Computed values

Q: What does DFT (LDA) give for Heusler Co₂VGa?
A: The formation energy is -0.4 eV/atom.
Measurements on Co2VGa (Fm-3m) find a formation enthalpy of -113 kJ/mol, or -0.294 eV per atom (at 298 K, by direct synthesis calorimetry).

Q: What does r2SCAN+rVV10 give for amorphous Si22Ge19As7Se52 (remark: a learned potential made the glass)?
A: The density is 3.88 g/cc.